{"formula": "cubic Cs2KFeF6", "sg": "Fm-3m", "xc": "r2SCAN+U", "one-dimensional rms displacement of Cs atoms at 0 K [Å]": 0.047, "one-dimensional rms displacement of K atoms at 0 K [Å]": 0.055, "one-dimensional rms displacement of Fe atoms at 0 K [Å]": 0.042, "one-dimensional rms displacement of F atoms at 0 K [Å]": 0.074}
{"formula": "orthorhombic Ba2Zn2Al", "sg": "Immm", "xc": "PET-MAD-S 1.6 (machine-learned potential)", "lowest q = 0 optical phonon frequency ν_opt (minus sign if imaginary) [cm-1]": 57.38}
{"formula": "LiIO3", "sg": "P63", "xc": "r2SCAN+D3", "V/N [A^3/atom]": 13.0, "observed": "volume = 13.44 Å³/atom (diffraction)"}
{"formula": "perovskite cesium calcium fluoride", "xc": "r2SCAN", "slope of E_g versus pressure [meV/GPa]": 129, "calculated bandgap volume deformation potential α_V [eV]": -7.08, "calculated a_V (lowest direct gap) [eV]": -6.36, "bulk modulus [GPa]": 55.0, "observed": "bulk modulus = 50.9 GPa (from measured elastic constants)"}